Compound, Symmetry, Case, Functional, Remark, Result, observed
olivine-type Ca2GeO4(010) deposited on cubic Si(110), -, -, r²SCAN+rVV10, -, ideal work of separation (W_sep) 1.51 J/m²; shortest interfacial contact distance 1.69 Å; interface dipole potential step ΔV -1.99 eV, -
Mg(0001) on HfC(001) (rock salt structure), -, -, r²SCAN+rVV10, -, separation work 1.64 J/m²; work of adhesion (limited to the metal's work of cohesion) 1.33 J/m²; wetting angle 0 °; interlayer distance at the interface 2.37 Å, -
SmAgUO5, P4/nmm, -, r²SCAN, -, ρ 8.84 g/cm^3; ΔE vs. competing phases 250 meV/atom; N(EF) 0.29 per eV per atom, -
MgB9N, R-3m, -, r²SCAN, -, energy above the convex hull 0.0 meV/atom; E_coh 6.09 eV per atom; ρ 2.60 g/cm^3, "density 2.57 g/cm³ (trigonal, X-ray density from lattice parameters)"
Ba11Sb10, Immm, -, r²SCAN+rVV10, -, imaginary part of the interband dielectric function at 0.5 eV 0.26; imaginary part of the interband dielectric function at 0.75 eV 1.4; imaginary part of the interband dielectric function at 1 eV 3.9; imaginary part of the interband dielectric function at 1.25 eV 5.8; imaginary part of the interband dielectric function at 1.5 eV 7.4; imaginary part of the interband dielectric function at 2 eV 11, -
Be3GePN5, Cm, temperature: 300, "Boltzmann equation in PET-MAD, on a structure that the potential relaxed and DFT didn't", -, "off-diagonal fraction κOD/κL at room temperature (phonon Boltzmann transport, MLFF) 0.22 %; four-phonon scattering fraction for heat-carrying phonons at room temperature (BTE, MLIP) 2.5 %; MFP below which phonons contribute 50% of κ_lat at room temperature (ML potential, BTE) 88.2 nm; 300 K lattice thermal conductivity (LTC) along a from the Peierls–Boltzmann equation using a machine-learned potential 37.77 W/(m·K); lattice contribution to the thermal conductivity along b at room temperature (Boltzmann transport, ML interatomic potential) 111.33 W/(m·K); c-axis κ_lat at room temperature from Boltzmann transport with a machine-learned force field 41.44 W/(m·K)", -
LaMgRuIn3, Pmma, -, r²SCAN, "metallic, and in good metals electrons carry most of the heat", Pugh ratio (K/G) 2.00; longitudinal elastic wave velocity (vl) 3.99 km s⁻¹; transverse speed of sound 2.19 km s⁻¹; mean sound velocity vm 2.44 km s⁻¹; Debye temperature 256 K; minimum phonon thermal conductivity 0.58 W/(m·K), -
Bi2Cu2InO4Se2, I4/mmm, -, r²SCAN+rVV10, -, Fermi-level DOS including spin-orbit effects 0.19 per eV per atom, -
Pt2Pd3Si4, P3m1, -, PET-OMat-S (machine-learned potential), -, ΔHf -0.40 eV per atom, -
SrNb10SiO19, P63, -, HSE06, -, calculated lowest direct bandgap 1.20 eV, -
BaNi5Ga3, Cmcm, -, r²SCAN, -, electric field gradient (EFG) Vzz at barium nuclei 9.86 ×10²¹ V/m²; electric field gradient asymmetry η at the barium nucleus 0.18; absolute value of eQV_zz/h at the barium nucleus 56.3 MHz; highest ν_NQR(Ba) 28.3 MHz, -
IrGeAs, P2_1/c, -, r²SCAN, -, electric field gradient (EFG) Vzz at germanium nuclei -14.7 ×10²¹ V/m²; electric field gradient asymmetry η at the germanium nucleus 0.74; absolute value of eQV_zz/h at the germanium nucleus 69.7 MHz; highest ν_NQR(Ge) 11.1 MHz; electric field gradient (EFG) Vzz at arsenic nuclei 16.8 ×10²¹ V/m²; electric field gradient asymmetry η at the arsenic nucleus 0.43, -
Mg3AgZn8, P3m1, -, PBEsol, -, density of states N(E) averaged over approximately EF ± 0.4 eV 0.244 states/eV per atom, -
U2(PO4)3, Cc, -, HSE06, -, calculated lowest direct bandgap 1.79 eV, -
RbLiGe, C2/m, -, HSE06, -, calculated bandgap 0.00 eV, -
NdScNpO6, P-31c, -, r²SCAN shifted to the HSE06 gap, -, ordinary refractive index at 589 nm 2.13; refractive index n in the crystallographic c direction at λ = 589 nm 1.98, -
Mg3HgZn4Se8, P3m1, -, PBEsol, -, Debye characteristic temperature from elastic data 225.4 K, -
Mo2Ge, P-31m, -, HSE06, doubtful: it relaxed to a cell whose proportions differ from the given one's by over 8%, density of states N(E) averaged over approximately EF ± 0.2 eV 0.387 states/eV per atom, -
Na8Fe2O7, P21/c, -, r²SCAN, -, T_ord (mean field) 259 K; θCW -256 K; magnon bandwidth 10 meV; maximum spin wave speed c_max 4.1 km s⁻¹; magnon velocity (minimum) 2.9 km s⁻¹, -
HfP2, P4/nmm, -, PBEsol, -, density of states N(E) averaged over approximately EF ± 0.2 eV 0.315 states/eV per atom, -
Cs3RbCd2F9, P-3m1, -, r²SCAN, -, electric field gradient (EFG) Vzz at rubidium nuclei -4.57 ×10²¹ V/m²; electric field gradient asymmetry η at the rubidium nucleus 0.00; absolute value of eQV_zz/h at the rubidium nucleus 14.7 MHz; highest ν_NQR(Rb) 7.37 MHz; electric field gradient (EFG) Vzz at cadmium nuclei 1.59 ×10²¹ V/m²; electric field gradient asymmetry η at the cadmium nucleus 0.00, -
TaMnFeSn, F-43m, -, PBEsol, -, minimum optical phonon frequency ω_min at the Γ point (imaginary modes negative) 160.7 cm⁻¹, -
Nd4MnOSe6, P6_3mc, -, r²SCAN, -, Bader partial charge averaged over Nd sites 1.94 e; Bader partial charge averaged over Mn sites 1.12 e; Bader partial charge averaged over O sites -1.41 e; Bader partial charge averaged over Se sites -1.25 e, -
ordered GaP0.75As0.25, R-3m, using the In4P3As cell parameters, PBEsol, without LO-TO splitting, highest phonon wavenumber at q = 0 (without LO–TO splitting) 164 cm⁻¹, -
InAsTe3, P21/m, -, r²SCAN with spin–orbit coupling, "The undoped crystal's own electrons and holes change the coefficient by 10 μV/K or more up to 10²⁰ per cm³ at 300 K, up to 10²¹ at 600 K and up to 10²¹ at 900 K, and the second set's often at heavier doping and lower temperature too. Those values, of which some even have their sign reversed, hang on the overlap, and on giving electrons and holes the same relaxation time. r2SCAN can close a real gap. HSE06 gives these bands a gap of 0.09 eV", "thermopower S (undoped, T = 300 K) 13 μV/K; thermopower S (undoped, T = 600 K) -31 μV/K; thermopower S (undoped, T = 900 K) -70 μV/K", -
InGa2AlO6, Pna2_1, -, "an optimally tuned hybrid (PBE-based, with a spin-orbit correction)", -, calculated difference between the minimum direct gap and the fundamental gap with the optimally tuned hybrid functional 0.00 eV, -
Ti3AlC, Cmcm, "Si replacing C (SiC), 1-in-6 replacement", HSEsol, -, density of states N(E) averaged over approximately EF ± 0.4 eV 0.459 states/eV per atom, -
rocksaline MgMoN2, -, -, PET-MAD-S 1.6 (machine-learned potential), -, cell volume per atom 9.6 A^3/atom, "volume 9.68 Å³/atom (298 K, diffraction)"
InP, -, S replacing P complexed with S replacing P (SP–SP), HSE06, -, total magnetization for charge state q = +2 0 μB, -
MnFe2Al3, P4/mmm, no spin, r²SCAN, -, ΔHf 0.01 eV per atom, -
monoclinic CoGe, C2/m, -, r²SCAN, -, ΔHf -0.05 eV per atom, -
Ti2N2Se, P-3m1, -, PBEsol, -, ΔHf -1.42 eV per atom, -